Computed values

r²SCAN+U predicts that In₂AlMoO₆ [R3, rhombohedral] has an aluminum electric field gradient (V_zz) of 0.165 ×10²¹ V/m², an aluminum electric field gradient (EFG) asymmetry parameter of 0.01, a magnitude of the Al quadrupole coupling constant of 0.584 MHz, a max. NQR freq. (Al) of 0.175 MHz, a molybdenum electric field gradient (V_zz) of 0.37 ×10²¹ V/m² and a molybdenum electric field gradient (EFG) asymmetry parameter of 0.05. r²SCAN+rVV10 with HSE06 band edges gives the monoclinic AlGa₃N₄ (010) [wurtzite (11-20)]/α-B₆O (011̄2) interface a ΔE_v (film relative to the substrate) of -1.03 eV and a ΔE_c (film relative to the substrate) of -0.10 eV. r²SCAN + spin-orbit coupling predicts that electrons in Ca2PtO4 [Cmmm] has a 300 K Seebeck coefficient when doped to 1e+18 carriers per cubic centimeter of -675 μV K⁻¹, a 300 K Seebeck coefficient when doped to 1e+19 carriers per cubic centimeter of -477 μV K⁻¹, a 300 K Seebeck coefficient when doped to 1e+20 carriers per cubic centimeter of -283 μV K⁻¹ and a 300 K Seebeck coefficient when doped to 1e+21 carriers per cubic centimeter of -116 μV K⁻¹. r²SCAN+rVV10 with HSE06 band edges predicts that the orthorhombic Mg₂SiO₄ (100)/matlockite-type BaHBr (001) interface has a ΔE_v (film relative to the substrate) of -1.21 eV and a ΔE_c (film relative to the substrate) of 1.49 eV. r²SCAN gives L12 scandium trialuminide (evaluated at temperature T = 600 K) a cutoff frequency for 50% of the phonon heat transport of 184 cm-1 and a cutoff frequency for 90% of the phonon heat transport of 268 cm-1. r²SCAN gives the (100) surface of Bi2(SO4)(TeO3)2 [C2/c] (ending in O over O and Bi, from the bulk band edges) a surface electron affinity (EA) of 3.09 eV. HSE gives KTbGeS4 [P21] (remark: 4f levels left out) a computed direct gap E_g^dir of 3.53 eV. r²SCAN gives Sc₂CH₂ [P3̄m1, trigonal] a Re(ε) at 633 nm of 11 and an ε_2 at 633 nm of 8.4. r²SCAN gives La₃Rh₂Sn₄ [C2/m, monoclinic] an unscreened Drude plasma energy of 2.52 eV, a minimum unscreened plasma energy over polarizations of 1.79 eV, a lowest plasmon frequency of 13.03 eV, a solar absorptance of an opaque sample of 49 %, a visible light transmittance of a 10 nm film of 29 % and a spectral width of the hyperbolic regime of 0.00 eV. HSE06 + spin-orbit coupling predicts that ordered Mg₀.₂Cd₀.₈Se [R3m, rhombohedral] has an undoped Seebeck coefficient at 900 K of -735 μV K⁻¹. r²SCAN gives Ba₂Ni₇P₄ [Pmn2₁, orthorhombic] an average QTAIM charge of Ba of 1.22 e, an average QTAIM charge of Ni of 0.04 e and an average QTAIM charge of P of -0.69 e. PET-OMat-S (machine-learned potential) predicts that Ti2Pt2SnSi [R3m] has a volume of 18.6 Å³ per atom. r²SCAN+rVV10 gives K₃BiTe₃ [P2₁3, cubic] a net magnetic moment μ of 0.00 Bohr magnetons per atom. r²SCAN+rVV10 gives Ba₂Sn₂As₂P [C2/m, monoclinic] an interband imaginary permittivity ε″ at 0.5 eV of 8.0, an interband imaginary permittivity ε″ at 0.75 eV of 6.1, an interband imaginary permittivity ε″ at 1 eV of 5.9, an interband imaginary permittivity ε″ at 1.25 eV of 8.9, an interband imaginary permittivity ε″ at 1.5 eV of 8.8 and an interband imaginary permittivity ε″ at 2 eV of 11. a hybrid's calculation of manganese's light (HSE06 ΔSCF on r²SCAN+U's structure, scaled to measurement) gives calcite-type zinc(II) carbonate a luminescence energy of divalent manganese of 1.94 eV. r²SCAN shifted to the HSE06 gap predicts that PdAuF₆ [P1̄, triclinic] has a refractive index n at 24° from [100] (λ = 589 nm) of 2.33, a refractive index at 589 nm for light polarized at 43° to b of 2.71 and a refractive index at 40° from [001] at a wavelength of 589 nm of 3.62. MACE-MPA-0 (machine-learned potential) predicts that TiIr₂ [Cmmm, orthorhombic] has a volume of 14.8 Å³ per atom. r²SCAN gives a (100)-oriented MnFe₇ surface [Cmmm, orthorhombic] (d_slab = 5.6 Å) a vacuum work function of 3.74 eV. r²SCAN predicts that Gd3BiO3 [C2/m] has a wavenumber shift per unit pressure of the highest-lying mode of 6.1 cm-1/GPa, a mode Grüneisen parameter γ of the highest optical phonon of 1.15, a minimum mode Grüneisen parameter for frequencies at or above 50 cm-1 of 0.31 and a B of 96 GPa. r²SCAN with HSE06 band edges predicts that F(O) in bismuth sesquioxide (Bi₂O₃) [P2₁/c, monoclinic] (Wyckoff 4e, fractional coordinates (0.22, 0.56, 0.57), defect formation energy minimized over allowed chemical potentials) (remark: further charges may be stable) has a formation energy with the Fermi level at midgap of -0.02 eV. HSE predicts that Al vacancy in LaAlO3 [Cmcm] (site 4c at 0 0.41 0.25) has a (−/3−) thermodynamic transition level above the valence band edge of 2.13 eV and a (−/3−) thermodynamic transition level below the conduction band edge of 3.95 eV. GFN1-xTB (tight binding) predicts that Pb₄CdSe₂Te₃ [R3m, rhombohedral] (remark: without LO-TO splitting) has an ω_max(Γ) of 178 cm-1. r²SCAN predicts that Al₂S₂Te [I4₁md, tetragonal] has a bulk elastic modulus of 32 GPa. r²SCAN+SOC gives Au(Mo) in MoAl₅ [P6₃22, hexagonal] (1-in-8 replacement) a density of states N(E) averaged over approximately E_F ± 0.4 eV of 0.224 states/eV per atom. r²SCAN+rVV10 with HSE06 band edges gives GaSe on PtSe2 a ΔE_c (top layer relative to the bottom layer) of 0.694 eV. r²SCAN0 gives lithium aluminum disulfide (LiAlS₂) [R3m, rhombohedral] a volume of 17.0 Å³ per atom. r²SCAN predicts that Sr₃Zn₄Sn₄ [Immm, orthorhombic] has a Re(ε) at 633 nm of -1.1 and an ε_2 at 633 nm of 18. r²SCAN gives Pd₂Pt [I4/mmm, tetragonal] a magnetization of 0.33 T and a P(E_F) of -59 %. r²SCAN gives La₂GaGe [Amm2, orthorhombic] a 11 component of the elastic stiffness tensor in Voigt notation of 113 GPa, a 12 component of the elastic stiffness tensor in Voigt notation of 35.0 GPa, a 13 component of the elastic stiffness tensor in Voigt notation of 25.7 GPa, a 22 component of the elastic stiffness tensor in Voigt notation of 106 GPa, a 23 component of the elastic stiffness tensor in Voigt notation of 40.3 GPa and a 33 component of the elastic stiffness tensor in Voigt notation of 114 GPa. r²SCAN predicts that the (110) surface of V6Ni16Si7 [Fm-3m] (ending in V2Ni8Si3 over 2 Ni) has a vacuum work function of 4.71 eV. r²SCAN+rVV10 gives Ba₄AuSe₃ [Pm3̄m, cubic] a site-resolved magnetic moment (Au) of 0.13 μ_B. r²SCAN predicts that disilver chromate (Ag₂CrO₄) [Fddd, orthorhombic] has a shear elastic modulus of 11.7 GPa, a modulus of elasticity of 33.0 GPa, a lateral contraction ratio ν of 0.41, a D_calc of 5.71 g/cm3, an incompressibility K of 54.8 GPa and an elastic anisotropy index Aᵁ of 6.1. Experiment gives Ag2CrO4 (Pnma) a density of 5.62 g/cm³ (298 K) and a bulk modulus of 52 GPa (powder, 295 K, X-ray diffraction in a diamond-anvil cell to 3.5 GPa).